optB88-vdW predicts that tetragonal InPS₄ (I-4, #82) has a cell volume per atom of 24.5 Å^3/atom. Experiment gives it a volume of 23.87 Å³/atom (diffraction). EAM (force field) gives rhombohedral Cu₃Ni (R-3m, #166) a cell volume per atom of 11.7 Å^3/atom. DFT (r2SCAN) gives TmCo3B2 (P6/mmm) a cell volume per atom of 10.5 Å^3/atom. Experimentally, TmCo3B2 (P6/mmm) has a volume of 10.85 Å³/atom (diffraction). DFT-PBE gives hexagonal NaNbS₂ (P6₃/mmc, #194) a cell volume per atom of 18.0 Å^3/atom. In the lab, NaNbS2 (P63/mmc) shows a volume of 17.81 Å³/atom (diffraction). DFT (r2SCAN) gives SrTl3 (P63/mmc) a cell volume per atom of 30.3 Å^3/atom. EAM (force field) predicts that cubic AlCo (P2₁3, #198) has a cell volume per atom of 11.0 Å^3/atom. r2SCAN+rVV10 gives orthorhombic AuPb₂Rb₃Sn₂ (Pmmn, #59) a cell volume per atom of 39.2 Å^3/atom. DFT (r2SCAN) gives Li3YP2 (P-3m1) a cell volume per atom of 16.1 Å^3/atom. PET-OMAD-S (machine-learned potential) gives tetragonal GaN₄Y₃ (P-4m2, #115) a cell volume per atom of 16.0 Å^3/atom. r2SCAN+rVV10 gives Lu2SnI2 (P-3m1) a cell volume per atom of 33.4 Å^3/atom. DFT (r2SCAN) gives YScPt2 (Pmmn) a cell volume per atom of 20.4 Å^3/atom. DFT-PBEsol gives trigonal CN₂Ta₂V (P3m1, #156) a cell volume per atom of 10.1 Å^3/atom. CHGNet 0.3.0 (machine-learned potential) predicts that trigonal BaCs₂S₄Zr (P-3m1, #164) (at 2 gigapascals) has a cell volume per atom of 29.7 Å^3/atom. DFT (r2SCAN) predicts that TiVMoC2 (R3m) has a cell volume per atom of 11.1 Å^3/atom. DFT (r2SCAN) gives AuPb3 (I-42m) a cell volume per atom of 27.5 Å^3/atom. Experimentally, AuPb3 (I-42m) has a volume of 26.27 Å³/atom (diffraction). DFT (r2SCAN) predicts that SrPdIn4 (Cmcm) has a cell volume per atom of 24.7 Å^3/atom. DFT-PBE predicts that rhombohedral Au₄Hg₂Na (R-3m, #166) has a cell volume per atom of 22.2 Å^3/atom. r2SCAN+U predicts that MnPdF4 (Pmmm) has a cell volume per atom of 13.6 Å^3/atom. CHGNet 0.3.0 (machine-learned potential) predicts that trigonal IrRu₂ (P-3m1, #164) has a cell volume per atom of 14.2 Å^3/atom. DFT (r2SCAN) predicts that rhombohedral Cl₉Pb₃Sc (R-3, #148) has a cell volume per atom of 28.1 Å^3/atom. r2SCAN+rVV10 predicts that BeP2O4F4 (P41212) has a cell volume per atom of 12.7 Å^3/atom. DFT (LDA) gives Cd3HgTe4 (P-43m) a cell volume per atom of 33.1 Å^3/atom. r2SCAN+rVV10 predicts that orthorhombic Cl₄FeNa (Cmcm, #63) has a cell volume per atom of 26.1 Å^3/atom. Experiment gives Cl4FeNa (P212121) a volume of 26.45 Å³/atom (diffraction). r2SCAN+U+rVV10 predicts that orthorhombic Cl₂Co₂O₅Sr₃ (Immm, #71) has a cell volume per atom of 15.0 Å^3/atom. Experiment gives Cl2Co2O5Sr3 (I4/mmm) a volume of 15.06 Å³/atom (diffraction). hybrid DFT (HSE06) predicts that tetragonal Li₂S (P4/nmm, #129) has a cell volume per atom of 14.5 Å^3/atom. Measurements on Li2S (Fm-3m) find a volume of 15.62 Å³/atom (diffraction). DFT (r2SCAN) gives GeSiO4 (P-421m) a cell volume per atom of 15.3 Å^3/atom. r2SCAN+rVV10 predicts that CsZnBr3 (Pm-3m) has a cell volume per atom of 29.1 Å^3/atom. r2SCAN+U predicts that Li2NiO3 (C2/m) has a cell volume per atom of 7.9 Å^3/atom. DFT (r2SCAN) predicts that Li3VO4 (P-43m) has a cell volume per atom of 10.4 Å^3/atom. In experiments on Li3VO4 (Pmn21), the volume is 10.65 Å³/atom (diffraction). PET-MAD-S 1.6 (machine-learned potential) predicts that tetragonal Mo₂Nb (I4/mmm, #139) has a cell volume per atom of 16.5 Å^3/atom. DFT (r2SCAN) predicts that orthorhombic O₇Si₂Y₂ (Pnma, #62) has a cell volume per atom of 12.8 Å^3/atom. Experiment gives O7Si2Y2 (C2/m) a volume of 12.92 Å³/atom (280 K, diffraction). DFT (r2SCAN) gives orthorhombic Cu₈PbSn (Cmcm, #63) a cell volume per atom of 15.1 Å^3/atom.